Crystal	Symmetry	System	Method	Remark	Calculated band gap [eV]	expt.
Ba2LuTcO6	No. 225	-	DFT-HSE06	-	0.8	-
Ca4N2Se	No. 63	pressurized to 20 GPa	DFT-HSE06	-	1.9	-
Ga2Se5	No. 87	-	DFT-HSE06	-	2.3	-
BiCrO4F	C2/m	-	DFT-HSE06	-	3.4	-
Al3P3N8	No. 212	-	DD-r2SCANH	-	5.0	-
Ca10(AsO4)6(CO3)	P1	-	DFT-HSE06	-	5.7	-
Ag2MgF8	No. 14	-	DFT-HSE06	-	3.2	-
CoSb2O3Cl2	P-1	-	DFT-HSE06	-	3.8	-
RbMgInBi2	I-4m2	-	DFT-HSE06	-	0.0	-
Y2Pd7Al12	P-6	-	DFT-r2SCAN	-	0.0	-
LiSb3O4Br2	Amm2	+2% biaxial strain in the (100) plane	DFT-HSE06	-	2.6	-
CsCu2ICl2	P21/m	-	r2SCAN+rVV10	-	2.5	-
PdAl2	Fm-3m	+3.6% biaxial strain in the (001) plane	DFT-r2SCAN	-	0.0	-
VMnAl2	No. 216	-	DFT-HSE06	-	0.0	-
HfTiVSe6	Cm	-1.5% uniaxial strain along [010]	r2SCAN+D3(BJ)	-	0.0	-
Na2Ag2USe4	No. 12	-	DFT-HSE06	-	1.9	-
La2NiVO6	No. 148	-	PBEsol+DMFT	not the ground state	0.6	-
CeCuNTe	No. 129	-	DFT-HSE06	-	0.8	-
Rb2VBr4I2	C2/m	-	DFT-HSE06	doubtful: the cell isn't fully relaxed	1.0	-
Ga4AlP2As3	Imm2	+2.4% biaxial strain in the (010) plane	HSE12s	-	1.7	-
Pt4Pb	No. 87	-	DFT-HSE06	-	0.0	-
HfSnO4	No. 164	-	DSH	-	4.7	-
CaAu2AgZn2	No. 164	-	DFT-HSE06	-	0.0	-
lanthanum sesquisulfide	No. 70	-	DFT-HSE06	-	3.1	La2S3 (phase not stated): band gap = 2.8 eV
Na2CaHfTe4	No. 10	(010) in-plane biaxial strain of +2%	DFT (LDA)	doubtful: the gap is so narrow that the bands may be crossed or inverted	0.1	-
Re7Fe	No. 225	at the lattice parameters of Mn7Fe	DFT-PBEsol	-	0.0	-
Co3VSe2S2	No. 35	-	DFT-HSE06	-	1.8	-
B20 RuGe	-	+1% strain applied along the [111] axis	DFT-r2SCAN	-	0.2	unstrained RuGe (B20 cubic, P213): band gap = 0.15 eV (ceramic, electrical resistivity)
Ge5As2Te8	P-3m1	-	GW (G0W0 from HSE06)	-	0.3	-
MgScZr2	No. 25	-	HISS	-	0.0	-
Rb3YF6	No. 225	-	DFT-HSE06	-	7.9	-
NaMn2MoF8	No. 65	-	DFT-HSE06	-	4.4	-